## triclinic C16H11ClO2 (#2)
r²SCAN+rVV10 shifted to the HSE06 gap results
index of refraction at 41° to the b-axis for a wavelength of 589 nm: 1.77
RI at 589 nm (vibration direction 4° from a): 1.87
589 nm refractive index for polarization 47° off the c-axis: 2.14

## orthorhombic KClO3 (chlorate of potash) (#62)
r2SCAN results
volume: 17 Å^3/atom
lab value: volume = 17.35 Å³/atom (296 K, diffraction)

## trigonal ordered Mg0.125Zn0.875O (#156), (21-30) surface, terminated by half a layer of Zn2O2, with half a layer of Zn2O2, half a layer of Zn2O2, MgO (out of MgZnO2) and Zn2O2 beneath, from the bulk band edges
r2SCAN results
surface electron affinity (EA): 4.7 eV

## trigonal Bi2Mg2Y (#164)
r²SCAN+rVV10 results
maximum ρλ over the transport axes: 225 ×10⁻¹⁶ Ω m²

## orthorhombic PbB2O4 (lead metaborate) (#40)
r2SCAN results
ΔEf: -2.2 eV per atom
lab value: PbB2O4 (phase not stated): formation enthalpy = -1556 kJ/mol (298 K)

## hexagonal Al3RuHf2 (#194)
r2SCAN results
11 component of the elastic stiffness tensor in Voigt notation: 267 GPa
12 component of the elastic stiffness tensor in Voigt notation: 95.1 GPa
13 component of the elastic stiffness tensor in Voigt notation: 93.5 GPa
33 component of the elastic stiffness tensor in Voigt notation: 299 GPa
44 component of the elastic stiffness tensor in Voigt notation: 121 GPa

## Mo5Ge3(100) (I4/mcm) on Fe2B(001) (I4/mcm)
r²SCAN+rVV10 results
separation work: 2.68 J/m^2
minimum distance across the interface d_min: 2.14 angstrom
contact potential difference (CPD): -1.35 eV

## triclinic C8H10Cl3PTi (#2)
r2SCAN results
r2SCAN-calculated gap in the absence of spin-orbit effects: 2.28 eV

## Ba3Mn2O6 (I4/mmm)
r2SCAN results
average spin moment per Mn atom including induced moments: 3.94 Bohr magnetons

## SbSiTe3 (C2/m)
HSE06+D3 results
volume: 30 Å^3/atom

## Pu2Rh3Ga (R-3m)
r2SCAN results
computed Eg: 0.0 eV

## cubic CdNiMg2 (#225)
AM05 results
D(E) averaged from about 0.2 eV below to about 0.2 eV above EF: 0.399 states/eV per atom
average vF: 8.470 10⁵ m/s

## K2TlInSe4 (I-4)
r²SCAN with spin–orbit coupling results
valence-band spin splitting: 6 meV
valence-band spin-splitting constant: 0.13 eV Å
conduction band spin-splitting energy: 0.00 meV

## glassy 88.9ZnO-11.1Ga2O3 (mol%)
r²SCAN+rVV10 results
remark: a learned potential made the glass; this method failed its lab check; its conductivities tend to be low
kAF (T = 100 K): 0.474 W m-1 K-1
kAF (T = 150 K): 0.594 W m-1 K-1
kAF (T = 200 K): 0.672 W m-1 K-1
kAF (T = 250 K): 0.724 W m-1 K-1
kAF (T = 400 K): 0.802 W m-1 K-1
kAF (T = 500 K): 0.825 W m-1 K-1

## tetragonal BeHgTe2 (#122), F substitutional on Te
r²SCAN+rVV10 with HSE06 band edges results
transition level (+1/-1) above Ev: 0.68 eV
transition level (+1/-1) below Ec: 1.23 eV
transition level (-1/-3) above Ev: 1.38 eV
transition level (-1/-3) below Ec: 0.53 eV

## orthorhombic PtP2O6 (#53)
r2SCAN results
minimum phosphorus–oxygen bond distance d_min: 1.50 angstrom
minimum platinum–oxygen bond distance d_min: 2.01 angstrom

## Ag2FeSnS4 (I-42m)
r2SCAN results
mh* (ab plane): 2.4 m₀
hole effective mass along the c axis: 15 m₀

## monoclinic VNbO4 (#14)
r²SCAN+U results
remark: without LO-TO splitting
highest-frequency Γ mode without LO–TO splitting: 811 cm⁻¹

## tetragonal IrNi4Ca2Ge3 (#115)
r2SCAN results
volume: 16 Å^3/atom

## rutile titania (#136), B substitutional on Ti
HSE06 results
remark: further charges may be stable
transition level (+3/-1) above Ev: 0.96 eV
transition level (+3/-1) below Ec: 2.44 eV

## trigonal PbNaRbCl6 (#149)
r²SCAN+rVV10 results
avg. Bader charge (Rb): 0.89 e
avg. Bader charge (Na): 0.88 e
avg. Bader charge (Pb): 1.79 e
avg. Bader charge (Cl): -0.59 e

## trigonal SnScCsF6 (#143)
r2SCAN results
per-atom electron population of the occupied Cs(5p) states: 6.0
DOS-weighted average of E − E_VBM over occupied Cs 5p states: -5.80 eV
per-atom electron population of the occupied Sc(3d) states: 1.0
DOS-weighted average of E − E_VBM over occupied Sc 3d states: -3.70 eV
per-atom electron population of the occupied Sn(5s) states: 1.8
DOS-weighted average of E − E_VBM over occupied Sn 5s states: -2.77 eV

## trigonal SnTc2Ti3 (#164)
PBEsol results
ΔEf: -0.5 eV per atom

## Y2Ni4InSn3 (P-4m2)
r2SCAN results
absorption cross section per particle volume (C_abs/V) for a small sphere immersed in water, 400 to 700 nm: 21 μm²/μm³
absorption cross section per particle volume (C_abs/V) for a small sphere immersed in water, 700 to 1350 nm: 8.1 μm²/μm³